Cm2PN4 in Pnma by r²SCAN -> ⟨V_Bader⟩(Cm) 16.6 Å^3, average atomic basin volume of phosphorus from Bader analysis 3.2 Å^3, average atomic basin volume of nitrogen from Bader analysis 13.2 Å^3
HYSe2 in R3m, #160 by PET-OMat-S (machine-learned potential) -> lowest zone-center optical phonon frequency (negative if imaginary) -1086 cm-1
Sc3CoPt2 in P4/mmm, #123, under 4 GPa pressure by PBEsol+SOC -> N(E) within ~0.2 eV of E_F 0.610 states/eV per atom, magnitude of the largest atomic orbital magnetic moment 0.034 Bohr magnetons
AgBI4 in I-4, #82 by r2SCANh -> ΔE_f -0.20 eV/atom
R-3m MgAl2Se4(0001) on P63/mmc MoTe2(0001) by r2SCAN+rVV10 with HSE06 band edges -> valence band lineup (MgAl2Se4 measured from MoTe2) -0.446 eV, conduction band lineup (MgAl2Se4 measured from MoTe2) 0.304 eV
diamond cubic Si in Fd-3m by vdW-DF2 -> compression modulus 78 GPa; vs experiment: bulk modulus 97.8 GPa
Rb2PtHg in Fm-3m, #225 by r²SCAN -> net spin moment 0.00 Bohr magnetons per atom
YNi2GeSi in I4mm, #107 by r²SCAN -> imaginary part of the interband dielectric function at 0.5 eV 54, imaginary part of the interband dielectric function at 0.75 eV 37, imaginary part of the interband dielectric function at 1 eV 22, imaginary part of the interband dielectric function at 1.25 eV 14, imaginary part of the interband dielectric function at 1.5 eV 12, imaginary part of the interband dielectric function at 2 eV 9.5
LiCrBr4 in P2/m by HSE -> theoretical bandgap in the monolayer limit 2.40 eV
MnRu3Ga2 in Cmmm by r²SCAN -> average atomic basin volume of manganese from Bader analysis 9.9 Å^3, average atomic basin volume of ruthenium from Bader analysis 16.2 Å^3, average atomic basin volume of gallium from Bader analysis 11.0 Å^3
YBiO3 in R3c, Cl on O's site, in the growth that favours it most by r2SCAN with HSE06 band edges (remark: further charges may be stable) -> ΔH_f (E_F = E_VBM + E_g/2) 2.29 eV
YNi2Al5 in Immm, #71 by r²SCAN -> interband ε_2 averaged over 800–2500 nm 25
Rh5Ir7 in C2/m, #12, Mössbauer signal from 193Ir nuclei by r²SCAN -> average Mössbauer isomer shift (IS) referenced to iridium metal 0.32 mm/s
tetragonal Zr9S2(110)/C54 RuAl2(111) by r2SCAN+rVV10 -> minimum interfacial distance 2.44 Å, interface dipole potential -0.74 eV
Nb2CrIr in P4/mmm by LAK -> N(E) within ~0.4 eV of E_F 0.667 states/eV per atom
SiGe4 in R3m, #160 by GGA-PBEsol -> theoretical bandgap 0.33 eV; vs experiment: Ge0.8Si0.2 (diamond, random alloy, Fd-3m): band gap 0.85 eV (300 K)
NiPt in R-3m, #166, (10-10) in-plane biaxial strain of +2.25% by GGA-PBEsol -> lowest zone-center optical phonon frequency (negative if imaginary) 123.0 cm-1
glassy Si0.22C0.18N0.21H0.39 (2.007 g/cm3) by r2SCAN+rVV10 (remark: a learned potential made the glass) -> ⟨Z*⟩ of C -0.62 e, ⟨Z*⟩ of H -0.02 e, ⟨Z*⟩ of N -2.32 e, ⟨Z*⟩ of Si 2.73 e
Pd2Ag2Zn in I4/mmm by HSEsol -> average volume per atom 15.1 Å³/atom
La2MoO6 in I4_1/acd, #142, O_i defect by r2SCAN with HSE06 band edges -> ε(+1/+2) − E_v 0.90 eV, E_c − ε(+1/+2) 3.10 eV, ε(0/+1) − E_v 0.96 eV, E_c − ε(0/+1) 3.04 eV, ε(−2/0) − E_v 2.19 eV, E_c − ε(−2/0) 1.81 eV
C13H15N3O3 in Cc by HSE -> theoretical smallest direct band-gap energy E_g,dir 4.29 eV, theoretical band gap with SOC 4.28 eV
Cd2HgSeTe2 in C2, #5, V_Se^{0} defect, relative to the pure elements, supercell of 24 atoms by MACE-MPA-0 (machine-learned potential) -> formation energy E_f 1.21 eV
BiCrGeO6 in P42nm by r2SCAN+U -> vibrational free energy F_vib at T = 50 K 73 meV atom⁻¹, vibrational free energy F_vib at T = 100 K 72 meV atom⁻¹, vibrational free energy F_vib at T = 200 K 65 meV atom⁻¹, vibrational free energy F_vib at T = 298 K 51 meV atom⁻¹, vibrational free energy F_vib at T = 600 K -26 meV atom⁻¹, vibrational free energy F_vib at T = 1000 K -183 meV atom⁻¹
wurtzite GaN in P63mc, In on Ga's site next to a vacancy of Ga by r²SCAN (remark: In_Ga–v_Ga(+1) can rearrange into a lower defect; In_Ga–v_Ga can rearrange into a lower defect) -> binding energy E_b (In_Ga^{0} + V_Ga^{+1} ⇌ (In_Ga–V_Ga)^{+1}, positive means attraction) -0.02 eV
Tl6Br3ClF2 in C2/m, #12 by r2SCAN+rVV10 shifted to the HSE06 gap -> index of refraction at 10° to the a-axis for a wavelength of 589 nm 2.35, n (E ∥ b, λ = 589 nm) 2.36, refractive index n for 589 nm light polarised almost normal to the a–b plane 2.47
Sm6US12 in R-3 by r2SCAN+rVV10 (remark: 4f levels left out) -> energy above the convex hull 75 meV atom⁻¹, density 5.30 g/cm³
VRh3Pt12 in P4/mmm, #123 by r²SCAN -> resistivity × MFP, worst axis 10.1 ×10⁻¹⁶ Ω m², spin polarization of the current -9 %
GaHfCl5 in C2/c, #15 by r2SCAN+rVV10 -> mean Bader effective charge Q_B of Ga 0.80 e, mean Bader effective charge Q_B of Hf 2.49 e, mean Bader effective charge Q_B of Cl -0.66 e
FeCo3Ge in Cmcm by SevenNet-l3i5 (machine-learned potential) -> compression modulus 217 GPa
TbHo3S6 in P21/m, Tb on Ho's site, site 2e at 0.68 0.25 0.0, in the growth that favours it most by r2SCAN with HSE06 band edges -> ΔH_f (E_F = E_VBM + E_g/2) -0.05 eV
K2CeAcO4 in P2/m by r2SCAN+U -> Ac 6d orbital occupancy per atom 1.1, centroid of the occupied Ac 6d PDOS (E_VBM = 0) -4.06 eV, Ac 5f orbital occupancy per atom 0.4, centroid of the occupied Ac 5f PDOS (E_VBM = 0) -3.47 eV, O 2p orbital occupancy per atom 4.9, centroid of the occupied O 2p PDOS (E_VBM = 0) -3.62 eV
Pb6SSe4Te in P3m1 by GGA-PBEsol (remark: without LO-TO splitting) -> highest phonon wavenumber at q = 0 (without LO–TO splitting) 200 cm-1